When the (110) face of Ti3GaO in Cmcm (8.9 Å film) is calculated with PBEsol, the specific surface energy is 2.27 J/m2. When breithauptite (nickel monoantimonide) is calculated with PBEsol with spin–orbit coupling, the phonon cutoff energy is 34 meV. We ran r2SCAN on Y8Cu in P-62m and found that its Y 4d PDOS at E_F (states/eV/Y atom) is 0.47 and its Cu 3d PDOS at E_F (states/eV/Cu atom) is 0.035. When C24H20AlCl4P in I-4 is calculated with r2SCAN+rVV10, the normalized first moment of the occupied Cl 3p projected density of states about the VBM is -1.30 eV. We ran r2SCAN+rVV10 on Bi2Se2S in R3m and found that its incompressibility is 35 GPa. When MgMn4S8 in R-3m is calculated with r2SCAN, the plasma frequency is 0.80 eV, the rms Fermi velocity ⟨v_F²⟩^(1/2) is 2.45 ×10⁵ m/s, the ρλ is 194 ×10⁻¹⁶ Ω m², the smallest principal plasma frequency is 0.78 eV, the max. plasma freq. is 0.82 eV and the best-axis ρλ is 184 ×10⁻¹⁶ Ω m². When HfZrCoRh in F-43m is calculated with r2SCAN, the N(E_F) is 0.66 per eV per atom. We ran r2SCAN with spin–orbit coupling on electrons as charge carriers in beta-sodium metaaluminate and found that its Seebeck coefficient (1e+18 cm⁻³ doping, 600 K) is -477 uV/K, its Seebeck coefficient (1e+19 cm⁻³ doping, 600 K) is -282 uV/K and its Seebeck coefficient (1e+20 cm⁻³ doping, 600 K) is -112 uV/K. When AgCuAl4 in P4/mmm is calculated with MACE-MPA-0 (machine-learned potential), the lowest q = 0 optical phonon frequency ν_opt (minus sign if imaginary) is 110.4 cm⁻¹. When zinc-blende beryllium selenide (at 10 GPa) is calculated with r2SCAN+D4 (remark: without LO-TO splitting), the highest optical phonon frequency at Γ is 579 cm⁻¹. In the lab, BeSe (F-43m) shows a highest zone-centre phonon of 501 cm⁻¹ (film, Raman scattering). When BaZnMnF6 in P312 is calculated with r2SCAN+U, the net magnetic moment μ is 0.56 μB/atom. When TiO(SO4) in Pnma is calculated with HSEsol, the theoretical energy gap is 3.78 eV. When CaHfF6 in Fm-3m is calculated with vdW-DF-cx, the enthalpy of formation is -3.97 eV atom⁻¹. We ran r2SCAN on La8Al3Ge9 in C2/m and found that its plasma frequency is 2.42 eV, its rms Fermi velocity ⟨v_F²⟩^(1/2) is 3.76 ×10⁵ m/s, its ρλ is 35.2 ×10⁻¹⁶ Ω m², its smallest principal plasma frequency is 1.83 eV, its max. plasma freq. is 3.11 eV and its best-axis ρλ is 23.3 ×10⁻¹⁶ Ω m². When YSbSe4 in P2_1/m is calculated with r2SCAN+rVV10, the theoretical E_g (direct) is 1.14 eV. When Au_i in SrAcAlTiO6 in F-43m is calculated with r2SCAN, against HSE06's band edges, the depth of the donor charge transition level from the CBM is 0.82 eV, the acceptor ionization energy is 3.68 eV and the min(E_T − E_V, E_C − E_T) for the deepest defect level is 2.25 eV.